Computed values

## SnGeTe2 (R-3m)
GW (G0W0 from HSE06) results
calculated E_g^dir: 0.45 eV
renormalisation factor Z at the valence-band maximum: 0.78
QP renormalization factor Z_CBM: 0.78

## Rb2KCaF5 (P4/mmm)
HSE06 results
calculated E_g^dir: 7.40 eV
calculated E_gap with SO coupling: 7.40 eV

## H-type lanthanum disilicate
SCAN results
calculated E_g^dir: 5.49 eV

## Li2CaPuCl8 (P-1)
HSE06 results
calculated E_g^dir: 2.61 eV

## RbFeU2S4 (Cmcm)
HSE06 results
calculated E_g^dir: 0.50 eV

## LaYSe3 (Pmmn)
HSE06 results
calculated E_g^dir: 1.16 eV
calculated E_gap with SO coupling: 1.13 eV

## Cd2SiS4 (I-42m)
HSE06 results
calculated E_g^dir: 3.71 eV
calculated E_gap with SO coupling: 3.29 eV

## RbZnNiCl6 (C2)
HSE06 results
calculated E_g^dir: 1.50 eV

## RbUSbO6 (Imma)
r2SCAN results
calculated E_g^dir: 1.92 eV
calculated E_gap with SO coupling: 1.69 eV

## MgCdZn2Be4Te8 (P1)
HSE06 results
calculated E_g^dir: 2.79 eV

## Mg2Al6B2C5 (R-3c)
HSE06 results
calculated E_g^dir: 1.47 eV

## FeGa2N3 (Cmc21)
HSE06 results
calculated E_g^dir: 3.39 eV

## ZnV2O4 (P1)
HSE06 results
calculated E_g^dir: 2.58 eV

## layered Li2MnO3 (C2/m)
r²SCAN+U results
calculated E_g^dir: 2.98 eV
experiment: band gap = 2.17 eV (powder, diffuse reflectance)

## Sn4I7Br (P3m1)
r²SCAN+rVV10 results
calculated E_g^dir: 1.81 eV
calculated E_gap with SO coupling: 1.64 eV

## RbTlThBr6 (P-31c)
HSE06 results
calculated E_g^dir: 4.52 eV
calculated E_gap with SO coupling: 4.28 eV
calculated minimum direct band gap with spin-orbit coupling: 4.33 eV